| Formula | Space group | System | Theory | Remark | Atomic volume [Å³ per atom] | expt. |
|---|---|---|---|---|---|---|
| F4K2Sr | Pbam, no. 55 | - | r2SCAN meta-GGA | - | 18.9 | - |
| FeSe2Zr6 | P-62m, no. 189 | - | r2SCAN meta-GGA | - | 19.5 | - |
| AuInNi | Imma, no. 74 | +1.6% uniaxial strain along [010] | r2SCAN meta-GGA | - | 18.4 | - |
| CuGa4Li3O24Si8 | P1, no. 1 | - | r2SCAN meta-GGA | - | 10.2 | - |
| SSc2 | P4/nmm, no. 129 | - | DFT (PBEsol) | - | 20.0 | - |
| Ti2W5 | C2/m, no. 12 | +1.6% uniaxial strain along [010] | r2SCAN meta-GGA | - | 16.1 | - |
| CuHfSi2 | P4/nmm, no. 129 | - | r2SCAN meta-GGA | - | 15.1 | - |
| CsIrPtSi2 | I-4m2, no. 119 | - | r2SCAN meta-GGA | - | 24.4 | - |
| Cr2MoSi | Ama2, no. 40 | - | BEEF-vdW | - | 12.7 | - |
| MnH2C6O4S | C2/c, no. 15 | - | r²SCAN+rVV10 | - | 12.1 | volume 12.57 Å³/atom (296 K, diffraction) |
| BiCl6MgRb | P312, no. 149 | at 3 GPa | N12 | - | 27.5 | - |
| Bi2Ga7 | P-31m, no. 162 | - | DFT (PBEsol) | - | 21.5 | - |
| Cu3KS2 | C2/m, no. 12 | - | BLYP | it relaxed far from the starting structure | 20.6 | volume 18.23 Å³/atom (diffraction) |
| Cu2HfMgTe4 | I-42m, no. 121 | - | PET-OMat-S (machine-learned potential) | - | 30.4 | - |
| ordered In0.75Ga0.25Sb | P-43m, no. 215 | - | PET-MAD-S 1.6 (machine-learned potential) | - | 33.4 | - |
| KN3UZn | P21/m, no. 11 | - | r2SCAN meta-GGA | - | 17.1 | - |
| AgAu2GeSe4 | I222, no. 23 | - | r²SCAN+rVV10 | - | 23.7 | - |
| Sc3Ru2Ir | P4/mmm | - | r²SCAN+rVV10 | - | 16.2 | - |
| TaWCN | Pmn21 | - | MACE-MPA-0 (machine-learned potential) | doubtful: it relaxed to a cell whose proportions differ from the given one's by over 8% | 10.5 | - |
| Cu4Ag3 | C2/m | - | r2SCAN meta-GGA | - | 14.0 | - |
| As2BaCdMg | P3m1, no. 156 | - | r²SCAN+rVV10 | - | 26.9 | - |
| AuClCs3I2Rb | Pm, no. 6 | - | DFT (PBEsol) | - | 47.4 | - |
| CuInPdTa | F-43m, no. 216 | - | DFT-LDA | - | 15.4 | - |
| Fe4Ge | I4/m | - | SevenNet-l3i5 (machine-learned potential) | doubtful: it relaxed to a cell whose proportions differ from the given one's by over 8% | 12.1 | - |
| InPu2Si | P4/mmm, no. 123 | - | r2SCAN meta-GGA | not the ground state | 23.8 | - |
| LaO2Si3 | P-3m1, no. 164 | - | r2SCAN meta-GGA | - | 17.9 | - |
| N2Se2Sr5 | C2/m, no. 12 | at 6 GPa | DFT (PBEsol) | - | 23.1 | - |
| B3BaIr5 | Cm, no. 8 | - | r2SCAN meta-GGA | - | 15.4 | - |
| Ag4CeMg2 | I4/mmm, no. 139 | - | r2SCAN meta-GGA | - | 20.6 | - |
| Pd3SiZr2 | R-3m, no. 166 | - | PET-OMat-S (machine-learned potential) | - | 16.9 | - |
| SrCaZnP2 | Cmc21 | - | DFT (PBEsol) | - | 22.6 | - |
| B5KO9Sr | P21/c, no. 14 | - | r2SCAN meta-GGA | - | 11.8 | volume 11.84 Å³/atom (296 K, diffraction) |